Computed values

Within MACE-MPA-0 (machine-learned potential), trigonal BaIrPdO₆ in No. 149 (-2.4% biaxial strain in the (0001) plane, other dimensions held) is found to have a lowest optical phonon at the zone centre (negative if imaginary) of 89.36 cm⁻¹.
Within PET-OMat-S (machine-learned potential), rhombohedral In₄P₂AsSb in No. 160 is found to have a lowest optical phonon at the zone centre (negative if imaginary) of 30.41 cm⁻¹, a mean lattice thermal conductivity at 300 K of 6.842 W/(m K), a lattice thermal conductivity across the c axis at 300 K of 7.854 W/(m K), a lattice thermal conductivity along the c axis at 300 K of 4.818 W/(m K) and a mean lattice thermal conductivity at 300 K with a single isotope of each element of 6.857 W/(m K).
Fe5Al2 in R-3m was studied in r2SCAN, where its lowest optical phonon at the zone centre (negative if imaginary) equals 149.5 cm⁻¹.
Within r2SCAN, tetragonal Ag₄TiTe₄ in No. 121 (-3% biaxial strain in the (110) plane) is found to have a lowest optical phonon at the zone centre (negative if imaginary) of 24.37 cm⁻¹, a mean electronic relative permittivity of 9.626 and a long-wavelength refractive index (mean over directions) of 3.103.
Within PET-OMat-S (machine-learned potential), rhombohedral Mg₂NH in No. 166 is found to have a lowest optical phonon at the zone centre (negative if imaginary) of 283.3 cm⁻¹.
Within PBEsol, D022 TaNi₃ is found to have a lowest optical phonon at the zone centre (negative if imaginary) of 165.4 cm⁻¹.
In4BAs3Sb2 in Cm was studied in r2SCAN, where its lowest optical phonon at the zone centre (negative if imaginary) equals 38.61 cm⁻¹.
tetragonal MgHg₂Zn₂Se₅ in No. 119 was studied in HSE06, where its lowest optical phonon at the zone centre (negative if imaginary) equals 24.89 cm⁻¹.
hexagonal HgScAu₂Si₂ in No. 187 was studied in HSE06, where its lowest optical phonon at the zone centre (negative if imaginary) equals 65.22 cm⁻¹.
Experiment gives unstrained BaWO4 (I41/a) a refractive index of 1.84. tetragonal BaWO₄ (+3% biaxial strain in the (001) plane, other dimensions held) was studied in r2SCAN, where its lowest optical phonon at the zone centre (negative if imaginary) equals 65.29 cm⁻¹, its mean electronic relative permittivity equals 3.145, its long-wavelength refractive index (mean over directions) equals 1.773 and its birefringence (extraordinary less ordinary index) equals -0.001.
Within PBEsol, AgCuCdGeS4 in I-4 is found to have a lowest optical phonon at the zone centre (negative if imaginary) of 44.01 cm⁻¹.
Within vdW-DF2, 1T-TiTe₂ in No. 164 is found to have a lowest optical phonon at the zone centre (negative if imaginary) of 88.94 cm⁻¹.
BaMgAlSn2 in I-4m2 (+0.75% shear strain between [001] and [100]) was studied in HSE06, where its lowest optical phonon at the zone centre (negative if imaginary) equals 41.57 cm⁻¹.
trigonal Li₂Nb₂Se₃S in No. 156 (+3% uniaxial strain along [11-20], other dimensions held) was studied in PET-OMAD-S+D3(BJ) (machine-learned potential), where its lowest optical phonon at the zone centre (negative if imaginary) equals 51.94 cm⁻¹.
Within PET-OMat-S (machine-learned potential), cubic HfIrSn in No. 216 is found to have a lowest optical phonon at the zone centre (negative if imaginary) of 121.1 cm⁻¹.
Within MACE-MPA-0 (machine-learned potential), InGa3Sb3As in Pmm2 (-0.75% uniaxial strain along [100]) is found to have a lowest optical phonon at the zone centre (negative if imaginary) of 42.37 cm⁻¹.